First-principles data

Compound; Symmetry; Case; Functional; Remark; Result; expt.
NbVFe; Imma; -; BLYP; -; electronic DOS in a window of about ±0.2 eV centered on the Fermi energy 1.325 states/eV per atom; -
B1 sodium hydride; -; -; r2SCAN meta-GGA; -; atomic volume 14 Å3/atom; volume = 14.53 Å³/atom (diffraction)
BaSm₂PtO₅; #127; platinum-on-barium antisite; r2SCAN with HSE06 band edges; 4f levels left out; "(+2/+1) CTL above the VBM 0.42 eV; (+2/+1) CTL below the CBM 3.48 eV; (+1/0) CTL above the VBM 0.79 eV; (+1/0) CTL below the CBM 3.10 eV; (0/-1) CTL above the VBM 1.11 eV; (0/-1) CTL below the CBM 2.78 eV"; -
Mg2Rh3Sn; P-3m1; -; r2SCAN meta-GGA; -; "ε″ (interband, 0.5 eV) 51; ε″ (interband, 0.75 eV) 25; ε″ (interband, 1 eV) 25; ε″ (interband, 1.25 eV) 26; ε″ (interband, 1.5 eV) 24; ε″ (interband, 2 eV) 18"; -
Sc2Rh3Ge; R-3m; -; GGA-PBEsol; -; "lowest q = 0 optical phonon frequency ν_opt (minus sign if imaginary) 21.50 1/cm; ab-plane electron-phonon resistivity at room temperature 75.11 μΩ·cm; ρc (phonon-limited, 300 K) 21.52 μΩ·cm; λe-ph 0.741; electronic mean free path ℓ at room temperature 3.237 nm"; -
barium ruthenate; #11; -; SCAN+rVV10; -; calculated smallest direct gap 0.785 eV; -
Y₃IrGa₅; #189; -; r2SCAN meta-GGA; -; atomic volume 20 Å3/atom; -
Ba6Ca2Ru3TaO18; Cm; -; r2SCAN meta-GGA; -; "Ru–O nearest-neighbor distance 1.88 Å; Ta–O nearest-neighbor distance 1.89 Å; Ca–O nearest-neighbor distance 2.24 Å; Ba–O nearest-neighbor distance 2.71 Å"; -
Nb₃Ga/Si (111) interface; -; -; r2SCAN with HSE06 band edges; this method failed its lab check; "n-SBH 0.30 eV; p-SBH 0.82 eV"; -
AgScO₂; #194; -; HSE06 hybrid DFT; -; "high-frequency dielectric constant 4.80; refractive index (RI) 2.19; double refraction 0.082; sub-bandgap reflectance 0.139; αel 7.35 Å³ per formula unit"; -
TiRuRhAl; #216; -; r2SCAN meta-GGA; -; enthalpy of formation -1.1 eV per atom; -
Fr₂TlGaF₆; #225; -; r2SCAN shifted to the HSE06 gap + spin-orbit coupling; -; "photon energy at which the direct absorption coefficient reaches 10 μm⁻¹ 6.10 eV; direct optical absorption coefficient α at λ = 589 nm 0.00 per μm; ideal solar cell efficiency η (thickness L = 0.5 μm, direct absorption) 0.0 %"; -